Calculations on rock-salt GaN (Fm-3m) (+4.5% biaxial strain in the (110) plane) with DFT-LDA (remark: without LO-TO splitting) yield a highest optical phonon frequency at Γ of 209 1/cm. In experiments on unstrained GaN (F-43m), the highest zone-centre phonon is 552 cm⁻¹.
Calculations on La₂O₆ScY (P6̄m2, No. 187) with DFT (PBEsol) yield a formation energy per atom of -3.3 eV atom⁻¹.